Computed values

Q: What does PBEsol give for CsRb2KS2 (P-4m2) (remark: without LO-TO splitting)?
A: The highest Γ-point phonon frequency is 180 cm^-1.

Task: estimate the LDA result for MoOBr2I2 (C2/m, monoclinic) (+0.75% biaxial strain in the (001) plane) (remark: without LO-TO splitting).
Answer: highest Γ-point phonon frequency 528 cm^-1

Q: What does PBEsol give for Co2Zn2Ge (P-3m1) (-0.8% uniaxial strain along [11-20]) (remark: without LO-TO splitting)?
A: The highest Γ-point phonon frequency is 302 cm^-1.

Q: What does MACE-MPA-0 (machine-learned potential) give for Lu2TiNbO7 (Cmcm, orthorhombic) (remark: without LO-TO splitting)?
A: The highest Γ-point phonon frequency is 913 cm^-1.

Q: What does r2SCAN give for In3AlN4 (Pm, monoclinic) (remark: without LO-TO splitting)?
A: The highest Γ-point phonon frequency is 675 cm^-1.

Q: What does r2SCAN give for Y2VO4(PO4) (I-4m2, tetragonal) (remark: without LO-TO splitting)?
A: The highest Γ-point phonon frequency is 1030 cm^-1.

Task: estimate the MACE-MPA-0 (machine-learned potential) result for Cd3HgS3Se (Cm) (remark: without LO-TO splitting).
Answer: highest Γ-point phonon frequency 264 cm^-1

Q: What does r2SCAN+U give for BaLaCrTiO6 (F-43m, cubic) (remark: has imaginary modes; without LO-TO splitting)?
A: The highest Γ-point phonon frequency is 779 cm^-1.

Task: estimate the PBEsol result for Ta2WTiC4 (Amm2, orthorhombic) (remark: without LO-TO splitting).
Answer: highest Γ-point phonon frequency 707 cm^-1

Q: What does r2SCAN give for Ge7C (Pmm2) (remark: without LO-TO splitting)?
A: The highest Γ-point phonon frequency is 595 cm^-1.

When GaAs (P63mc) is measured, the highest zone-centre phonon is 267 cm⁻¹ (nanostructure, Raman scattering at room temperature).
Q: What does PBEsol give for 2H-GaAs (+2.25% shear strain between [0001] and [11-20]) (remark: without LO-TO splitting)?
A: The highest Γ-point phonon frequency is 264 cm^-1.

Task: estimate the PET-MAD-S 1.6 (machine-learned potential) result for NbCu2 (Immm, orthorhombic) (on the lattice of NbPd2) (remark: without LO-TO splitting).
Answer: highest Γ-point phonon frequency 179 cm^-1

Experimentally, La2Hf2O7 (Fd-3m) has a highest zone-centre phonon of 755 cm⁻¹ (pyrochlore, powder, highest Raman-active mode, F2g, Raman spectroscopy).
Task: estimate the r2SCAN result for La2Hf2O7 pyrochlore (remark: without LO-TO splitting).
Answer: highest Γ-point phonon frequency 756 cm^-1

Task: estimate the r2SCAN+rVV10 result for RbCuCl3 (C2/c) (remark: without LO-TO splitting).
Answer: highest Γ-point phonon frequency 302 cm^-1

Task: estimate the vdW-DF3-opt2 result for Ba2CdSeO6 (Fm-3m) (remark: without LO-TO splitting).
Answer: highest Γ-point phonon frequency 642 cm^-1

Q: What does r2SCAN+U give for Cr(BF4)2 (C2/c, monoclinic) (remark: without LO-TO splitting)?
A: The highest Γ-point phonon frequency is 1221 cm^-1.

Task: estimate the r2SCAN result for CrP (Pnma) (remark: without LO-TO splitting).
Answer: highest Γ-point phonon frequency 389 cm^-1

Task: estimate the MACE-MPA-0 (machine-learned potential) result for Rh4Ni (I4/m) (remark: without LO-TO splitting).
Answer: highest Γ-point phonon frequency 195 cm^-1

Task: estimate the PBEsol result for CaPdZnGe (R3m) (remark: without LO-TO splitting).
Answer: highest Γ-point phonon frequency 224 cm^-1

Task: estimate the rVV10 result for Be4Te3O (P-43m, cubic) (remark: without LO-TO splitting).
Answer: highest Γ-point phonon frequency 546 cm^-1

Task: estimate the PET-OMAD-S (machine-learned potential) result for BaCa4Cd (P4/mmm) (+3% biaxial strain in the (001) plane) (remark: without LO-TO splitting).
Answer: highest Γ-point phonon frequency 166 cm^-1

Task: estimate the HSE06 result for Zn5S4Se (R3m) (remark: without LO-TO splitting).
Answer: highest Γ-point phonon frequency 338 cm^-1

Q: What does r2SCAN give for Na2Ho2B2TeO10 (P21/c, monoclinic) (remark: without LO-TO splitting)?
A: The highest Γ-point phonon frequency is 1379 cm^-1.

Q: What does r2SCAN give for cubic antiperovskite Ba3SnO (+1.5% uniaxial strain along [001]) (remark: without LO-TO splitting)?
A: The highest Γ-point phonon frequency is 173 cm^-1.

Task: estimate the r2SCAN+U result for Ni2MnSnO6 (R3) (remark: without LO-TO splitting).
Answer: highest Γ-point phonon frequency 690 cm^-1

Q: What does PBEsol give for NbRh (P4/mmm, tetragonal) (+0.8% biaxial strain in the (100) plane) (remark: without LO-TO splitting)?
A: The highest Γ-point phonon frequency is 215 cm^-1.

Q: What does r2SCAN+U give for Zn2FeSbO6 (R3) (remark: without LO-TO splitting)?
A: The highest Γ-point phonon frequency is 705 cm^-1.

Q: What does r2SCAN give for PdCd2 (P-3m1) (remark: without LO-TO splitting)?
A: The highest Γ-point phonon frequency is 171 cm^-1.

When CdS (F-43m) is measured, the highest zone-centre phonon is 246 cm⁻¹ (film, 4.1 nm, 100 K, in situ resonant Raman).
Task: estimate the vdW-DF2 result for wurtzite CdS (remark: without LO-TO splitting).
Answer: highest Γ-point phonon frequency 264 cm^-1

Q: What does r2SCAN give for Cu3Sn (I4/mmm, tetragonal) (remark: without LO-TO splitting)?
A: The highest Γ-point phonon frequency is 204 cm^-1.

Task: estimate the r2SCAN+U result for Fe2(PO4)3 (R-3c, rhombohedral) (remark: without LO-TO splitting).
Answer: highest Γ-point phonon frequency 1062 cm^-1

Task: estimate the PET-OMat-S (machine-learned potential) result for Cd2YPt (Cmcm, orthorhombic) (remark: without LO-TO splitting).
Answer: highest Γ-point phonon frequency 154 cm^-1